First-principles data

crystal	symmetry	system	theory	estimated energy of Ce³⁺'s 5d-4f emission [eV]
trigonal Cs2NaGdHF5	P3m1	-	an estimate of Ce³⁺'s light (r2SCAN+U ΔSCF and a learned potential's force constants, scaled to measurement)	2.63
tetragonal LiBaAl3N4	P4_2/m	-	an estimate of Ce³⁺'s light (PBEsol ΔSCF and a learned potential's force constants, scaled to measurement)	2.20
monoclinic Y2Be2SiO7	P2_1	site: Y1	an estimate of Ce³⁺'s light (PBEsol ΔSCF and a learned potential's force constants, scaled to measurement)	2.87
monoclinic LiSrCaMg2AlN4	P2_1/m	-	an estimate of Ce³⁺'s light (r2SCAN+U ΔSCF and a learned potential's force constants, scaled to measurement)	1.70